rhombohedral CaNi4As2 in R-3m was studied in DFT-r2SCAN, where its interband contribution to ε_2 at 3 eV equals 6.9 and its interband contribution to ε_2 at 5 eV equals 7.2.
Within optB86b-vdW, TiW2C2 in Immm is found to have a formation energy per atom of -0.35 eV/atom.
Within DFT-r2SCAN, the (10-11) surface of trigonal Ti4VSi3 in P-31m is found to have an E_surf of 2.39 J/m2.
Within DFT-r2SCAN, the (110) surface of tetragonal ZnTiN2 in I-42d (ZnTiN2 termination above ZnTiN2, from the bulk band edges) is found to have a VBM depth below vacuum of 4.72 eV.
rhombohedral Na2Ag3Cd in R-3m was studied in DFT-r2SCAN, where its interband contribution to ε_2 at 0.5 eV equals 112, its interband contribution to ε_2 at 0.75 eV equals 109, its interband contribution to ε_2 at 1 eV equals 47, its interband contribution to ε_2 at 1.25 eV equals 33, its interband contribution to ε_2 at 1.5 eV equals 17 and its interband contribution to ε_2 at 2 eV equals 6.1.
Within r2SCAN+rVV10, hexagonal AlN(0001)A/trigonal SnS2(0001) is found to have a W_sep of 1.36 J/m2, a shortest nearest-neighbor distance across the interface of 1.66 Å and a dipole potential step across the interface of -0.77 eV.
Within r2SCAN+rVV10 and r2SCAN, orthorhombic BaLaCuTe3 in Pnma is found to have a Fröhlich polaron constant α of conduction electrons of 1.32, a binding energy of the electron polaron of 23 meV, a m*_pol (electron) of 0.71 mₑ, a hole polaron coupling constant (Froehlich alpha) of 1.32, a polaronic binding energy of a hole of 23 meV and a polaron mass for holes of 0.69 mₑ.
Within DFT-r2SCAN, tetragonal PtAu2Zn in P4mm is found to have a maximum ρλ over the transport axes of 10.3 ×10⁻¹⁶ Ω m².
cubic HfNi4Sn in F-43m was studied in DFT-r2SCAN, where its calculated energy gap including spin-orbit interaction equals 0.00 eV.
tetragonal YNi2Zn4 in P42/mnm was studied in DFT-r2SCAN, where its PDOS(E_F) of yttrium 4d orbitals per eV per atom of Y equals 0.74, its PDOS(E_F) of nickel 3d orbitals per eV per atom of Ni equals 0.40 and its PDOS(E_F) of zinc 3d orbitals per eV per atom of Zn equals 0.009.
rhombohedral LaYSbBi in R3m was studied in SevenNet-l3i5 (machine-learned potential), where its C44 equals 39.57 GPa and its polycrystalline Poisson's ratio ν (Hill average) equals 0.304.
Within r2SCAN+rVV10 with HSE06 band edges, Zr on Sc's site in BaCuScTe2Se in Cmcm (in the growth that favours it most) (remark: further charges may be stable) is found to have a defect formation energy of the +1 charge state for E_F at the valence band edge of -0.20 eV, a defect formation energy of the 0 charge state for E_F at the valence band edge of 0.57 eV and a defect formation energy of the -1 charge state for E_F at the valence band edge of 2.05 eV.
rhombohedral Ba4Ta2WO12 in R3m was studied in DFT-r2SCAN, where its electron density-of-states effective mass equals 1.6 mₑ, its CB effective density of states at 300 K equals 5e+19 cm⁻³, its energy offset of the second conduction band from the first equals 0.11 eV, its hole effective mass m_p* equals 5.3 mₑ, its hole DOS mass m_dh equals 8.2 mₑ and its 300 K effective density of valence-band states N_V equals 5.9e+20 cm⁻³.
Within DFT-HSE06, Be in place of Ge or Si at the interface of Si0.5Ge0.5 on Si(001) (1.69×10¹⁴ per cm²) (remark: the alloy is an ordered stand-in) is found to have an energy with respect to the main interfacial site when replacing Si in the silicon interior of 0.57 eV, a relative energy (Ge site in the 2nd atomic layer of Si0.5Ge0.5 vs. main interface site) of 0.11 eV, a relative energy (Si site in the 2nd atomic layer of Si0.5Ge0.5 vs. main interface site) of 0.00 eV and an E_rel (Si site, Si0.5Ge0.5 interior, main interface site = 0) of -0.12 eV.
Within r2SCAN+rVV10 with HSE06 band edges, the Li interstitial (Li_i) in monoclinic Pd(NO3)2 in P21/c (remark: further charges may be stable) is found to have a (0/+) charge transition level above the VBM of 1.71 eV and a (0/+) charge transition level below the CBM of 1.84 eV.
Within HSE06 + SOC, mobile electrons in tetragonal ordered AgIn0.5Ga0.5Te2 in I-42m is found to have a maximum PF/τ at 300 K with a Seebeck coefficient of at least 100 μV/K in magnitude of 1.0 ×10¹⁰ W/(m K² s) and a maximum PF/τ at 600 K with a Seebeck coefficient of at least 100 μV/K in magnitude of 12 ×10¹⁰ W/(m K² s).
Within DFT-r2SCAN, orthorhombic CaPtSi in Pnma is found to have a formation energy per atom of -1.01 eV/atom.
Within r2SCAN + SOC, holes in orthorhombic Na2GeO3 in Cmc21 is found to have a S (900 K, doping 1e+18 cm⁻³) of 855 μV K⁻¹, a S (900 K, doping 1e+19 cm⁻³) of 657 μV K⁻¹, a S (900 K, doping 1e+20 cm⁻³) of 458 μV K⁻¹ and a S (900 K, doping 1e+21 cm⁻³) of 259 μV K⁻¹.
Within G0W0 from PBE, rhombohedral Na3Sn2ClF6 in R-3c (r2SCAN-optimized structure) is found to have a calculated E_gap of 5.45 eV. When it is measured, the optical gap is 3.88 eV (UV-vis-NIR diffuse reflectance edge).
VMoNbS6 in Cm was studied in PBEsol+DMFT, where its maximum dynamically screened moment of a d shell in the paramagnetic state equals 0.309 μ_B, its maximum short-time (τ = 0) d-shell moment equals 1.781 μ_B and its effective mass enhancement equals 1.194.
Within DFT-r2SCAN, monoclinic AuGeTeO6 in C2/c is found to have a K/G of 2.49, a longitudinal elastic wave velocity (v_l) of 4.85 km s⁻¹, a transverse sound velocity of 2.48 km s⁻¹, a mean sound velocity v_m of 2.78 km s⁻¹, a Debye characteristic temperature of 359 K and a κ_L,min of 1.0 W/m-K.
Within DFT-r2SCAN, cubic Na3AlH6 is found to have a K_0 of 32 GPa.
Within DFT-r2SCAN, Ta0.53Zr0.47 glass (remark: a learned potential made the glass; some cells are partly ordered) is found to have a mass density ρ_m of 11.1 g/cm^3.
Cu2CdGeSe2Te2 in Fmm2 was studied in DFT-PBEsol, where its density of states within about 0.2 eV of the Fermi energy equals 0.069 states/eV per atom.
cubic TiV2O7 in Pa-3 was studied in r2SCAN+U, where its crystallographic density D_x equals 2.76 g/cm^3 and its energy relative to competing phases equals -17 meV/atom.
A neutral Sc-on-La antisite defect (Sc_La) in cubic LaScAl2 in Fm-3m (64-site supercell, all Δμ = 0 relative to the elemental phases) was studied in DFT-HSE06 (remark: doubtful: it includes the strain energy of another functional's geometry), where its formation enthalpy equals 0.15 eV.
Within DFT-r2SCAN, alpha-Na2MgPb is found to have a total solar absorptance of an opaque surface of 49 %, a visible light transmittance of a 10 nm film of 19 %, a hyperbolic bandwidth of 0.00 eV and a mean interband ε″ (800–2500 nm) of 10.
Within r2SCAN shifted to the HSE06 gap, Tl3BiPa2O9 in P-3m1 is found to have a calculated E_onset − E_g of 0.01 eV, a photon energy hν at the 10 per micron onset of direct absorption of 3.76 eV, an α_dir(589 nm) of 0.00 per μm and a photovoltaic efficiency limit of a 0.5 μm film from direct optical transitions of 19.8 %.
Substitutional Mg on the Ga site (Mg_Ga) in Rh2O3(II)-type Ga2O3 was studied in r2SCAN with HSE06 band edges (remark: further charges may be stable), where its PL band width W(300 K) for electron capture by the 0 state equals 0.72 eV.
CsNd2CuSe4 in Cmcm was studied in DFT-HSE06 (remark: 4f levels left out), where its calculated E_gap equals 1.59 eV.
LiCu2BiS4 in I-42m (+1.5% biaxial strain in the (001) plane) was studied in DFT-r2SCAN (remark: without LO-TO splitting), where its highest Γ-point phonon frequency equals 387 cm⁻¹.
Within r2SCAN+U, monoclinic MgCo3MnO8 in C2 is found to have a mean on-site interatomic force constant (IFC) for Mg of 123 N/m, a mean on-site interatomic force constant (IFC) for Co of 534 N/m, a mean on-site interatomic force constant (IFC) for Mn of 459 N/m and a mean on-site interatomic force constant (IFC) for O of 264 N/m.